Computed values

1. ZrV2CN2 in P3m1, S substituting for N (next to 3 V and 3 Zr), 25% S: r²SCAN unit-cell parameter a 3.106 Å, c-axis length 7.792 Å, average of the 6 shortest interatomic distances from the doping site 2.601 Å, change in cell volume per atom 9.231 %
2. BeZnS2 in P-4m2, -2.4% uniaxial strain along [001]: GGA-PBEsol unit-cell parameter a 3.616 Å, c-axis length 5.027 Å, crystallographic density Dx 3.499 g/cm^3, average distance from each atom to its closest neighbor 2.164 Å, shortest Zn nearest-neighbour distance 2.287 Å, longest Zn–neighbour distance in the first coordination sphere 2.287 Å
3. wurtzite zinc monoxide in P63mc, (0001) plane strained biaxially by +1.6%: GGA-PBEsol unit-cell parameter a 3.289 Å, c-axis length 5.140 Å, crystallographic density Dx 5.612 g/cm^3, average distance from each atom to its closest neighbor 1.985 Å, shortest O nearest-neighbour distance 1.985 Å, longest O–neighbour distance in the first coordination sphere 1.991 Å [experimental value: unstrained ZnO (P63mc): a = 3.25, c = 5.204 Å (bulk), density = 5.61 g/cm³ (bulk)]
4. TaPd2 in Immm: GGA-PBEsol unit-cell parameter a 2.851 Å, unit-cell parameter b 3.835 Å, c-axis length 8.379 Å, crystallographic density Dx 14.28 g/cm^3, average distance from each atom to its closest neighbor 2.761 Å [experimental value: a = 2.896, b = 3.79, c = 8.397 Å (diffraction, on the paper's own axes)]
5. rhombohedral tetraaluminium tricarbide in R-3m, (0001) plane strained biaxially by +0.5%: GGA-PBEsol unit-cell parameter a 3.354 Å, c-axis length 24.95 Å, crystallographic density Dx 2.951 g/cm^3, average distance from each atom to its closest neighbor 1.969 Å, shortest Al nearest-neighbour distance 1.919 Å, longest Al–neighbour distance in the first coordination sphere 2.177 Å [experimental value: unstrained Al4C3 (D7_1 type, R-3m): a = 3.33, c = 24.98 Å; unstrained Al4C3 (R-3m): density = 2.99 g/cm³ (theoretical density)]
6. KNO3 in R3m, at 16 GPa: GGA-PBEsol unit-cell parameter a 5.111 Å, c-axis length 6.874 Å, crystallographic density Dx 3.239 g/cm^3, average distance from each atom to its closest neighbor 1.508 Å, shortest O nearest-neighbour distance 1.250 Å, longest O–neighbour distance in the first coordination sphere 1.250 Å [experimental value: KNO3 (R3m) at ambient pressure: a = 5.487, c = 9.156 Å (diffraction); KNO3 (orthorhombic, Pnma) at ambient pressure: density = 2.109 g/cm³ (289 K)]
7. O3-sodium cobalt oxide, 7.5 GPa: GGA-PBEsol unit-cell parameter a 2.856 Å, c-axis length 15.05 Å, crystallographic density Dx 5.335 g/cm^3, average distance from each atom to its closest neighbor 1.997 Å, shortest Co nearest-neighbour distance 1.908 Å, longest Co–neighbour distance in the first coordination sphere 1.908 Å [experimental value: NaCoO2 (rhombohedral, ABCABC oxygen packing, R-3m) at ambient pressure: a = 2.88, c = 15.58 Å (powder)]
8. Hg7S2Te5 in Cm: r²SCAN unit-cell parameter a 19.54 Å, unit-cell parameter b 4.537 Å, c-axis length 11.07 Å, crystallographic density Dx 7.665 g/cm^3, average distance from each atom to its closest neighbor 2.704 Å, conventional unit cell angle β 111.6 °
9. tetragonal LaC2 in I4/mmm, +1% biaxial strain in the (001) plane: GGA-PBEsol unit-cell parameter a 3.931 Å, c-axis length 6.520 Å, crystallographic density Dx 5.371 g/cm^3, average distance from each atom to its closest neighbor 1.734 Å, shortest La nearest-neighbour distance 2.613 Å, longest La–neighbour distance in the first coordination sphere 2.854 Å [experimental value: unstrained LaC2 (CaC2 type, tetragonal, I4/mmm): a = 3.92, c = 6.56 Å; unstrained LaC2 (I4/mmm): density = 5.35 g/cm³ (293 K)]
10. lanthanum oxytelluride (La2O2Te) in I4/mmm, (001) plane strained biaxially by +1.5%: GGA-PBEsol unit-cell parameter a 4.143 Å, c-axis length 12.79 Å, crystallographic density Dx 6.614 g/cm^3, average distance from each atom to its closest neighbor 2.613 Å, shortest La nearest-neighbour distance 2.374 Å, longest La–neighbour distance in the first coordination sphere 2.374 Å [experimental value: unstrained La2O2Te (I4/mmm): a = 4.123, c = 13.096 Å (X-ray diffraction)]
11. GaAl4As3Sb2 in Cm: GGA-PBE unit-cell parameter a 7.260 Å, unit-cell parameter b 4.193 Å, c-axis length 17.30 Å
12. fluorite-type scandium(II) hydride in Fm-3m: GGA-PBEsol unit-cell parameter a 4.726 Å, crystallographic density Dx 2.957 g/cm^3, average distance from each atom to its closest neighbor 2.046 Å [experimental value: a = 4.783 Å (298 K, X-ray powder diffraction), density = 2.851 g/cm³ (CaF2 type, 298 K)]